As measured, Al2SiO4F2 (Pnma) has a standard entropy of 105.4 J/(mol K) (topaz, 298.15 K, adiabatic calorimetry). At the r²SCAN level, Al₂SiO₄F₂ (Pnma) shows a vibrational entropy (50 K) of 1.8 J/(mol K), a vibrational entropy (100 K) of 13.5 J/(mol K), a vibrational entropy (200 K) of 57.6 J/(mol K), a vibrational entropy (298 K) of 105.3 J/(mol K), a vibrational entropy (600 K) of 226.8 J/(mol K) and a vibrational entropy (1000 K) of 331.2 J/(mol K).
According to r²SCAN, Na2SnTeO6 (P21/c) has a vibrational entropy (50 K) of 8 J/(mol K), a vibrational entropy (100 K) of 41 J/(mol K), a vibrational entropy (200 K) of 122 J/(mol K), a vibrational entropy (298 K) of 192 J/(mol K), a vibrational entropy (600 K) of 342 J/(mol K) and a vibrational entropy (1000 K) of 464 J/(mol K).
According to r²SCAN, NaBa₃IrO₆ (R3̄c) has a vibrational entropy (50 K) of 26 J/(mol K), a vibrational entropy (100 K) of 87 J/(mol K), a vibrational entropy (200 K) of 199 J/(mol K), a vibrational entropy (298 K) of 287 J/(mol K), a vibrational entropy (600 K) of 462 J/(mol K) and a vibrational entropy (1000 K) of 598 J/(mol K).
At the r²SCAN level, dolomite-type SrSn(BO₃)₂ shows a vibrational entropy (50 K) of 11 J/(mol K), a vibrational entropy (100 K) of 42 J/(mol K), a vibrational entropy (200 K) of 108 J/(mol K), a vibrational entropy (298 K) of 165 J/(mol K), a vibrational entropy (600 K) of 296 J/(mol K) and a vibrational entropy (1000 K) of 410 J/(mol K).
According to r²SCAN, barium orthogermanate (Ba₂GeO₄) (P2₁/c) has a vibrational entropy (50 K) of 23.8 J/(mol K), a vibrational entropy (100 K) of 68.6 J/(mol K), a vibrational entropy (200 K) of 141.4 J/(mol K), a vibrational entropy (298 K) of 194.6 J/(mol K), a vibrational entropy (600 K) of 303.1 J/(mol K) and a vibrational entropy (1000 K) of 389.2 J/(mol K).
Experiment gives BiF3 (phase not stated) a standard entropy of 123 J/(mol K) (298 K). According to r²SCAN, beta-bismuth fluoride (BiF3) has a vibrational entropy (50 K) of 12.8 J/(mol K), a vibrational entropy (100 K) of 39.6 J/(mol K), a vibrational entropy (200 K) of 87.6 J/(mol K), a vibrational entropy (298 K) of 122.0 J/(mol K), a vibrational entropy (600 K) of 188.0 J/(mol K) and a vibrational entropy (1000 K) of 238.4 J/(mol K).
At the r2SCAN+U level, Ca₂MnSbO₆ (P2₁/m) shows a vibrational entropy (50 K) of 8 J/(mol K), a vibrational entropy (100 K) of 40 J/(mol K), a vibrational entropy (200 K) of 119 J/(mol K), a vibrational entropy (298 K) of 190 J/(mol K), a vibrational entropy (600 K) of 341 J/(mol K) and a vibrational entropy (1000 K) of 463 J/(mol K).
At the r2SCAN+rVV10 level, K2Mn3Te4 (Ibam) shows a vibrational entropy (50 K) of 75.6 J/(mol K), a vibrational entropy (100 K) of 176.4 J/(mol K), a vibrational entropy (200 K) of 311.4 J/(mol K), a vibrational entropy (298 K) of 396.9 J/(mol K), a vibrational entropy (600 K) of 551.7 J/(mol K) and a vibrational entropy (1000 K) of 666.0 J/(mol K).
At the r2SCAN+rVV10 level, AlAsO3 (R-3) shows a vibrational entropy (50 K) of 4.0 J/(mol K), a vibrational entropy (100 K) of 14.0 J/(mol K), a vibrational entropy (200 K) of 43.0 J/(mol K), a vibrational entropy (298 K) of 72.5 J/(mol K), a vibrational entropy (600 K) of 143.0 J/(mol K) and a vibrational entropy (1000 K) of 202.5 J/(mol K).
At the r2SCAN+U+rVV10 level, RbCrCl₃ (C2/c) shows a vibrational entropy (50 K) of 33.0 J/(mol K), a vibrational entropy (100 K) of 81.0 J/(mol K), a vibrational entropy (200 K) of 150.5 J/(mol K), a vibrational entropy (298 K) of 196.5 J/(mol K), a vibrational entropy (600 K) of 281.5 J/(mol K) and a vibrational entropy (1000 K) of 344.5 J/(mol K).
According to r2SCAN+rVV10, CsSmCdTe₃ (Cmcm) has a vibrational entropy (50 K) of 66.0 J/(mol K), a vibrational entropy (100 K) of 143.4 J/(mol K), a vibrational entropy (200 K) of 238.8 J/(mol K), a vibrational entropy (298 K) of 297.0 J/(mol K), a vibrational entropy (600 K) of 400.2 J/(mol K) and a vibrational entropy (1000 K) of 477.0 J/(mol K).
At the r2SCAN+U level, CoTi₂O₂(PO₄)₂ (P2₁/c) shows a vibrational entropy (50 K) of 10 J/(mol K), a vibrational entropy (100 K) of 48 J/(mol K), a vibrational entropy (200 K) of 144 J/(mol K), a vibrational entropy (298 K) of 231 J/(mol K), a vibrational entropy (600 K) of 435 J/(mol K) and a vibrational entropy (1000 K) of 609 J/(mol K).
At the r²SCAN level, SmRhO₃ (Pnma) shows a vibrational entropy (50 K) of 6.5 J/(mol K), a vibrational entropy (100 K) of 25.5 J/(mol K), a vibrational entropy (200 K) of 66.0 J/(mol K), a vibrational entropy (298 K) of 101.5 J/(mol K), a vibrational entropy (600 K) of 177.5 J/(mol K) and a vibrational entropy (1000 K) of 238.5 J/(mol K).
According to r²SCAN, MgSb2O4 (P42/mbc) has a vibrational entropy (50 K) of 15.4 J/(mol K), a vibrational entropy (100 K) of 45.5 J/(mol K), a vibrational entropy (200 K) of 103.6 J/(mol K), a vibrational entropy (298 K) of 153.3 J/(mol K), a vibrational entropy (600 K) of 259.0 J/(mol K) and a vibrational entropy (1000 K) of 344.4 J/(mol K).
At the r2SCAN+U level, CrSnO₄ (P2₁/c) shows a vibrational entropy (50 K) of 3.6 J/(mol K), a vibrational entropy (100 K) of 18.0 J/(mol K), a vibrational entropy (200 K) of 58.2 J/(mol K), a vibrational entropy (298 K) of 96.6 J/(mol K), a vibrational entropy (600 K) of 184.2 J/(mol K) and a vibrational entropy (1000 K) of 256.2 J/(mol K).
According to r2SCAN+rVV10, FeTa2S6 (Cm) has a vibrational entropy (50 K) of 16.2 J/(mol K), a vibrational entropy (100 K) of 54.9 J/(mol K), a vibrational entropy (200 K) of 142.2 J/(mol K), a vibrational entropy (298 K) of 213.3 J/(mol K), a vibrational entropy (600 K) of 358.2 J/(mol K) and a vibrational entropy (1000 K) of 469.8 J/(mol K).
According to r²SCAN, eulytine-type BGO (Bi4Ge3O12) has a vibrational entropy (50 K) of 53 J/(mol K), a vibrational entropy (100 K) of 150 J/(mol K), a vibrational entropy (200 K) of 325 J/(mol K), a vibrational entropy (298 K) of 460 J/(mol K), a vibrational entropy (600 K) of 745 J/(mol K) and a vibrational entropy (1000 K) of 977 J/(mol K).
According to r²SCAN, LiGeNbO₅ (Pnma) has a vibrational entropy (50 K) of 8.8 J/(mol K), a vibrational entropy (100 K) of 35.2 J/(mol K), a vibrational entropy (200 K) of 96.0 J/(mol K), a vibrational entropy (298 K) of 148.8 J/(mol K), a vibrational entropy (600 K) of 264.8 J/(mol K) and a vibrational entropy (1000 K) of 360.8 J/(mol K).
At the r2SCAN+U level, Ba2FeGe2O7 (P-421m) shows a vibrational entropy (50 K) of 32 J/(mol K), a vibrational entropy (100 K) of 97 J/(mol K), a vibrational entropy (200 K) of 209 J/(mol K), a vibrational entropy (298 K) of 295 J/(mol K), a vibrational entropy (600 K) of 476 J/(mol K) and a vibrational entropy (1000 K) of 623 J/(mol K).
Experimentally, WO2 (P21/c) has a standard entropy of 50.5 J/(mol K) (298 K). According to r2SCAN+U, tungsten dioxide (WO₂) (Fm3̄m) has a vibrational entropy (50 K) of 1.8 J/(mol K), a vibrational entropy (100 K) of 9.3 J/(mol K), a vibrational entropy (200 K) of 28.2 J/(mol K), a vibrational entropy (298 K) of 46.5 J/(mol K), a vibrational entropy (600 K) of 89.4 J/(mol K) and a vibrational entropy (1000 K) of 125.4 J/(mol K).
According to r2SCAN+U, KGe₂V₃O₉ (P6₃/mmc) has a vibrational entropy (50 K) of 21 J/(mol K), a vibrational entropy (100 K) of 70 J/(mol K), a vibrational entropy (200 K) of 182 J/(mol K), a vibrational entropy (298 K) of 280 J/(mol K), a vibrational entropy (600 K) of 501 J/(mol K) and a vibrational entropy (1000 K) of 681 J/(mol K).
According to r²SCAN, YSc₂N₃ (Immm) has a vibrational entropy (50 K) of 2.4 J/(mol K), a vibrational entropy (100 K) of 18.6 J/(mol K), a vibrational entropy (200 K) of 65.4 J/(mol K), a vibrational entropy (298 K) of 108.0 J/(mol K), a vibrational entropy (600 K) of 199.8 J/(mol K) and a vibrational entropy (1000 K) of 273.0 J/(mol K).
According to r2SCAN+rVV10, Ba2GeAs2 (P21/c) has a vibrational entropy (50 K) of 34.0 J/(mol K), a vibrational entropy (100 K) of 89.5 J/(mol K), a vibrational entropy (200 K) of 164.0 J/(mol K), a vibrational entropy (298 K) of 211.5 J/(mol K), a vibrational entropy (600 K) of 297.0 J/(mol K) and a vibrational entropy (1000 K) of 360.0 J/(mol K).
At the r2SCAN+rVV10 level, BiSbTe3 (R3m) shows a vibrational entropy (50 K) of 54.5 J/(mol K), a vibrational entropy (100 K) of 120.5 J/(mol K), a vibrational entropy (200 K) of 201.0 J/(mol K), a vibrational entropy (298 K) of 249.5 J/(mol K), a vibrational entropy (600 K) of 336.0 J/(mol K) and a vibrational entropy (1000 K) of 399.5 J/(mol K).
According to r²SCAN, T2-MgAl₂C₂ has a vibrational entropy (50 K) of 1.5 J/(mol K), a vibrational entropy (100 K) of 10.5 J/(mol K), a vibrational entropy (200 K) of 40.0 J/(mol K), a vibrational entropy (298 K) of 70.0 J/(mol K), a vibrational entropy (600 K) of 141.0 J/(mol K) and a vibrational entropy (1000 K) of 200.5 J/(mol K).
At the r2SCAN+rVV10 level, RbAuBr3 (C2/m) shows a vibrational entropy (50 K) of 68.0 J/(mol K), a vibrational entropy (100 K) of 133.0 J/(mol K), a vibrational entropy (200 K) of 211.5 J/(mol K), a vibrational entropy (298 K) of 259.5 J/(mol K), a vibrational entropy (600 K) of 345.5 J/(mol K) and a vibrational entropy (1000 K) of 409.0 J/(mol K).
According to r²SCAN, Y₂P₄O₁₃ (C222₁) has a vibrational entropy (50 K) of 25 J/(mol K), a vibrational entropy (100 K) of 84 J/(mol K), a vibrational entropy (200 K) of 209 J/(mol K), a vibrational entropy (298 K) of 317 J/(mol K), a vibrational entropy (600 K) of 566 J/(mol K) and a vibrational entropy (1000 K) of 785 J/(mol K).
According to r²SCAN, SrCuCrS₃ (Cmcm) has a vibrational entropy (50 K) of 15.6 J/(mol K), a vibrational entropy (100 K) of 55.8 J/(mol K), a vibrational entropy (200 K) of 129.6 J/(mol K), a vibrational entropy (298 K) of 182.4 J/(mol K), a vibrational entropy (600 K) of 282.6 J/(mol K) and a vibrational entropy (1000 K) of 358.2 J/(mol K).
At the r²SCAN level, Li₄SrBi₂ (R3̄m) shows a vibrational entropy (50 K) of 38.5 J/(mol K), a vibrational entropy (100 K) of 93.1 J/(mol K), a vibrational entropy (200 K) of 179.2 J/(mol K), a vibrational entropy (298 K) of 240.1 J/(mol K), a vibrational entropy (600 K) of 356.3 J/(mol K) and a vibrational entropy (1000 K) of 443.8 J/(mol K).
At the r²SCAN level, Na₃AgO₂ (Ibam) shows a vibrational entropy (50 K) of 10.8 J/(mol K), a vibrational entropy (100 K) of 43.2 J/(mol K), a vibrational entropy (200 K) of 108.6 J/(mol K), a vibrational entropy (298 K) of 159.0 J/(mol K), a vibrational entropy (600 K) of 256.8 J/(mol K) and a vibrational entropy (1000 K) of 331.8 J/(mol K).
At the r2SCAN+rVV10 level, MgGaAlTe₄ (I4̄) shows a vibrational entropy (50 K) of 48.3 J/(mol K), a vibrational entropy (100 K) of 112.7 J/(mol K), a vibrational entropy (200 K) of 207.9 J/(mol K), a vibrational entropy (298 K) of 271.6 J/(mol K), a vibrational entropy (600 K) of 389.9 J/(mol K) and a vibrational entropy (1000 K) of 478.1 J/(mol K).
At the r2SCAN+rVV10 level, MgCdSe₂ (Cm) shows a vibrational entropy (50 K) of 26.0 J/(mol K), a vibrational entropy (100 K) of 60.8 J/(mol K), a vibrational entropy (200 K) of 114.8 J/(mol K), a vibrational entropy (298 K) of 151.2 J/(mol K), a vibrational entropy (600 K) of 218.4 J/(mol K) and a vibrational entropy (1000 K) of 268.8 J/(mol K).